Simulation summary

BaIrZn2 (space group No. 63) was studied in r²SCAN, where its bulk modulus equals 54 GPa. Within r²SCAN, Y4SbPS2 (space group No. 10) is found to have a bulk modulus of 84 GPa. Within r²SCAN, Sr3Au4P2 (space group C2/m) is found to have a bulk modulus of 68 GPa. PbTa2O6 (space group P-31m) was studied in MACE-MPA-0 (machine-learned potential), where its bulk modulus equals 105 GPa. Within r²SCAN, Zr4Zn2S (space group No. 12) is found to have a bulk modulus of 117 GPa. Within r2SCAN+rVV10, CoPdTe4 (space group No. 10) is found to have a bulk modulus of 56 GPa. LiSr2PO (space group No. 123) was studied in GGA-PBEsol, where its bulk modulus equals 60 GPa. ZrPdZnAl (space group F-43m) was studied in r²SCAN, where its bulk modulus equals 139 GPa. Within r²SCAN, PrRh4B4 (space group No. 137) is found to have a bulk modulus of 235 GPa. Within r²SCAN, Ni3Sb (space group No. 221) is found to have a bulk modulus of 186 GPa. Within r2SCAN+U, FeVO4 (space group No. 9) is found to have a bulk modulus of 119 GPa. Experiment gives FeVO4 (P2/c) a bulk modulus of 174 GPa (high-pressure powder XRD). MgMn2NbO6 (space group No. 1) was studied in GGA-PBEsol, where its bulk modulus equals 148 GPa. Within r2SCAN+rVV10, BaZnBiAs (space group No. 139) is found to have a bulk modulus of 47 GPa. Ta5B2As (space group No. 140) was studied in r²SCAN, where its bulk modulus equals 255 GPa. Within r²SCAN, SrMgPd2 (space group No. 166) is found to have a bulk modulus of 47 GPa. CaLaPd6 (space group P-6m2) was studied in r²SCAN, where its bulk modulus equals 107 GPa. Ca2YWO6 (space group No. 14) was studied in r2SCAN+U, where its bulk modulus equals 150 GPa. RbV2Br6 (space group No. 12) was studied in r2SCAN+U+rVV10, where its bulk modulus equals 19 GPa. Within MACE-MPA-0 (machine-learned potential), LuPd2Sb (space group No. 225) (remark: doubtful: the cell is unstable against strain in DFT) is found to have a bulk modulus of 114 GPa. Within r2SCAN+U, ZnNiGeO4 (space group No. 91) is found to have a bulk modulus of 193 GPa. Within r2SCAN+rVV10, KOH·4H2O (space group No. 14) is found to have a bulk modulus of 21 GPa. Within r2SCAN+U, ZnCr2SnO6 (space group No. 146) is found to have a bulk modulus of 206 GPa. Within r²SCAN, LiMnPo2 (space group No. 58) is found to have a bulk modulus of 32 GPa. Within r²SCAN, O'3-NaNiO2 (space group C2/m) is found to have a bulk modulus of 131 GPa. Experimentally, NaNiO2 (C2/m) has a bulk modulus of 119.6 GPa (monoclinic Jahn-Teller distorted layered, 290 K, high-pressure neutron powder diffraction). Within r²SCAN, Ba2Cu2HfS5 (space group No. 12) is found to have a bulk modulus of 60 GPa. CaTiF6 (space group No. 225) was studied in r²SCAN, where its bulk modulus equals 64 GPa. When it is measured, the bulk modulus is 29 GPa (powder, 295 K, high-pressure X-ray diffraction). Within r²SCAN, Hf2Mn3Al (space group No. 194) is found to have a bulk modulus of 97 GPa. CaLa2VO6 (space group No. 14) was studied in r2SCAN+U, where its bulk modulus equals 145 GPa. LaRuSnSi (space group No. 11) was studied in MACE-MPA-0 (machine-learned potential), where its bulk modulus equals 90 GPa. alpha-Cr was studied in LAK, where its bulk modulus equals 135 GPa. As measured, it has a bulk modulus of 160 GPa (bcc). Within r²SCAN, La4Os6O19 (space group I23) is found to have a bulk modulus of 144 GPa. YFeO3 (space group P63/mmc) was studied in r2SCAN+U, where its bulk modulus equals 175 GPa.